Crystal  Space group  Case  Theory  Remark  Result  lab value
TiTa15  Pm-3m  -  HSE06  -  DOS near E_F (about ±0.4 eV) 1.124 states/eV per atom  -
ytterbium iron germanide (YbFe2Ge2)  I4/mmm, tetragonal  -  r2SCAN  -  bulk resistivity times mean free path along the axis where the product is largest 13.0 ×10⁻¹⁶ Ω m²; transport spin polarization P_t 41 %  -
Zn2TeSe  P-4m2, tetragonal  Te on the Se site, in the growth that favours it most  r2SCAN+rVV10 with HSE06 band edges  -  defect formation energy at mid-gap -0.01 eV  -
LaLuTi2O5S2  I4mm, tetragonal  -  r2SCAN, of the electrons alone, at long wavelengths  -  n_max − n_min 0.005; refractive index 2.502  -
monoclinic ZrO2  P21/c  Sr on Zr's site next to Y on Zr's site  HSE06  shallow levels aren't counted  q_min (most negative stable charge) -3 e  -
CrNi5 intermetallic  C2/m, monoclinic  -  r2SCAN+rVV10  -  E_f 0.05 eV/atom  -
cesium aluminum sulfide (Cs6AlS4)  P6_3mc, hexagonal  -  r2SCAN+rVV10  -  average partial charge on cesium by Bader partitioning 0.70 e; average partial charge on aluminum by Bader partitioning 2.31 e; average partial charge on sulfur by Bader partitioning -1.56 e  -
Hf2GeN4  P-3m1, trigonal  -  r2SCAN  doubtful  E_f -0.89 eV/atom  -
lead promethium indium bromide (PbPmInBr6)  P-31c, trigonal  -  HSE06  4f levels left out  calculated minimum direct band gap 3.78 eV  -
ZnWO4  P2/c  at 20 GPa  PBEsol  -  calculated min. direct gap 2.792 eV  -
Fe7C3  Pnma  -  RPBE  -  orientation-averaged shear modulus G 87.6 GPa; isotropic modulus of elasticity E 232 GPa; Poisson's ratio of a randomly oriented polycrystal 0.325; elastic constant C11 337 GPa; elastic constant C12 153 GPa; elastic constant C13 150 GPa  -
Sr3Ag2Zn4  C2/m  -  r2SCAN  -  shortest Zn–Zn distance 2.54 Å; shortest Ag–Zn distance 2.65 Å; shortest Sr–Zn distance 3.35 Å  -
α-quartz silicon dioxide  P3_221, trigonal  Na–C defect pair (Na_i–C_O)  HSE06  -  charge-state transition level (-/0) referenced to the VBM 4.34 eV; charge-state transition level (-/0) under the CBM 3.45 eV  -
LaAgZn intermetallic  Pnma, orthorhombic  -  r2SCAN  -  bulk resistivity times mean free path along the axis where the product is largest 26.3 ×10⁻¹⁶ Ω m²  -
ludlockite PbFe4As10O22  -  -  rVV10  not the ground state  volume 15.1 Å3/atom  volume = 15.02 Å³/atom (diffraction)
KIrHCl6  P1, triclinic  -  r2SCAN+rVV10  -  m*_DOS (electrons) 3.4 m_e; 300 K effective density of conduction-band states N_C 1.6e+20 per cm³; energy difference from the first conduction band to the next with the same spin 2.04 eV; hole effective mass m_p* 3.7 m_e; hole DOS effective mass 6.0 m_e; effective density of states in the valence band at 300 K 3.7e+20 per cm³  -
strontium osmium fluoride (SrOsF6)  R-3m, rhombohedral  -  HSE06  -  net spin moment 0.25 μB/atom  -
CuC2N8·H2O  C2/c  -  r2SCAN  -  band gap pressure coefficient -13.0 meV/GPa; calculated volumetric deformation potential of the energy gap 0.41 eV; calculated dE_g^dir/d ln V 0.41 eV; d ln μ/d ln V of the magnetic moment μ 0.00; bulk modulus 31.6 GPa  -
K2AgAs  Cmcm  -  r2SCAN and r2SCAN+rVV10  -  maximum polar LO phonon wavenumber 241 cm^-1  -
Ag2SnSe2S  Cmc2_1, orthorhombic  -  r2SCAN+rVV10  -  energy above the convex hull 39 meV per atom; cohesive energy per atom 3.31 eV/atom; mass per unit volume 5.58 g cm⁻³; heat of formation with spin-orbit effects included -0.262 eV/atom  -
FeSn2O2Cl2  C2/m, monoclinic  -  r2SCAN+U+rVV10  -  absolute value of eQV_zz/h at the oxygen nucleus 1.08 MHz; highest pure quadrupole resonance frequency of oxygen 0.312 MHz; Cl-site V_zz 1.68 ×10²¹ V/m²; asymmetry parameter of the electric field gradient at Cl 0.45; absolute value of eQV_zz/h at the chlorine nucleus 3.33 MHz; highest pure quadrupole resonance frequency of chlorine 1.72 MHz  -
BP(110)–V interface  -  -  r2SCAN with HSE06 band edges  this method failed a lab check: a barrier's change between two contacts on one III–V crystal; this method failed a lab check: a barrier's change between two nitrides or other such compounds on Si or Ge  Φ_Bn 1.02 eV; Φ_Bp 0.93 eV  -
barium calcium zinc phosphide (BaCaZnP2)  Cmc2_1, orthorhombic  O atom occupying a P lattice site, site 4a at 0 0.45 0.51, in the growth that favours it most  r2SCAN+rVV10 with HSE06 band edges  -  defect formation energy at mid-gap 1.58 eV  -
hafnium ruthenium boride (HfRu3B)  Pm-3m, cubic  -  r2SCAN  without LO-TO splitting  top zone-centre optical mode 638 cm^-1  -
In7P2As3Sb2  R3m, rhombohedral  -  PBEsol+D3(BJ)  doubtful: it includes the strain energy of another functional's geometry  E_f -0.05 eV/atom  -
CaAu2Al intermetallic  P6_3/mmc, hexagonal  -  r2SCAN  -  shortest Au–Al distance 2.67 Å; shortest Ca–Au distance 3.09 Å  -
TlSbO2  C2/c  at 300 K  r2SCAN+rVV10  -  frequency ω at which the normalized cumulative κ_L reaches 50% 32 cm^-1; frequency ω at which the normalized cumulative κ_L reaches 90% 337 cm^-1  -
CH3Cl  Cmc21  -  HSE06+D3  -  volume 12.2 Å3/atom  -
W2Al3Ge  C2  (13-1) surface  r2SCAN  -  surface energy 1.91 J/m^2  -
RbHgInI4  C2/m  -  r2SCAN+rVV10  -  volume 45.3 Å3/atom  -
hafnium aluminum nitride (Hf10Al6N)  P-31m, trigonal  on the lattice of Hf10Ga6N  MS-B86bl  -  DOS near E_F (about ±0.4 eV) 0.709 states/eV per atom  -
Cr2FeN  Cmcm  -  r2SCAN  -  net spin moment 0.00 μB/atom  -